Calculated properties

r²SCAN+U run on O'3-sodium manganese(III) oxide (remark: without LO-TO splitting) finished: ω_max(Γ) = 597 cm⁻¹
MACE-MPA-0 (machine-learned potential) run on SbAuNiSn (#156) (remark: without LO-TO splitting) finished: ω_max(Γ) = 191 cm⁻¹
DFT (PBEsol) run on Hg2V2O7 (#12) (remark: without LO-TO splitting) finished: ω_max(Γ) = 895 cm⁻¹
DFT (PBEsol) run on K2ZrH6 (#189) (remark: doubtful: two programs disagree under PBEsol; without LO-TO splitting) finished: ω_max(Γ) = 1370 cm⁻¹
rVV10 run on H5NF2 (#44) (remark: without LO-TO splitting) finished: ω_max(Γ) = 3290 cm⁻¹
DFT (PBE) run on gallium(III) phosphide (GaP) (remark: without LO-TO splitting) finished: ω_max(Γ) = 345 cm⁻¹; vs experiment: highest zone-centre phonon 364.8 cm⁻¹ (far-infrared ellipsometry)
PET-OMAD-S (machine-learned potential) run on Sn3As2SeS5 (#1), +1% biaxial strain in the (010) plane (remark: without LO-TO splitting) finished: ω_max(Γ) = 340 cm⁻¹
r2SCAN meta-GGA run on Ti2Mo (#139) (remark: without LO-TO splitting) finished: ω_max(Γ) = 277 cm⁻¹
PET-MAD-S 1.6 (machine-learned potential) run on LaWO4 (#88) (remark: without LO-TO splitting) finished: ω_max(Γ) = 908 cm⁻¹
HSE06+D3(BJ) run on C2F6S (#11), at 4 GPa (remark: without LO-TO splitting) finished: ω_max(Γ) = 1901 cm⁻¹
DFT-LDA run on 1T-TiS2 (P-3m1), +1% uniaxial strain along [11-20] (remark: without LO-TO splitting) finished: ω_max(Γ) = 388 cm⁻¹
DFT (PBEsol) run on BSi2As (I-42d), +0.5% biaxial strain in the (100) plane (remark: without LO-TO splitting) finished: ω_max(Γ) = 736 cm⁻¹
GFN1-xTB (tight binding) run on β-elemental tin (#141), +1% uniaxial strain along [100] (remark: doubtful; without LO-TO splitting) finished: ω_max(Γ) = 253 cm⁻¹; vs experiment: unstrained Sn (beta-Sn, body-centred tetragonal, I41/amd): highest zone-centre phonon 125.1 cm⁻¹ (300 K, Raman scattering)
DFT (PBEsol) run on cadmium(II) selenide (CdSe) (#136), +3.6% shear strain between [110] and [001] (remark: without LO-TO splitting) finished: ω_max(Γ) = 195 cm⁻¹
HSE06 hybrid DFT run on BaPtAu4 (#65), at 1 GPa (remark: without LO-TO splitting) finished: ω_max(Γ) = 172 cm⁻¹
r²SCAN+D3(BJ) run on Li2ClBr (P-4m2), at 2 GPa (remark: without LO-TO splitting) finished: ω_max(Γ) = 423 cm⁻¹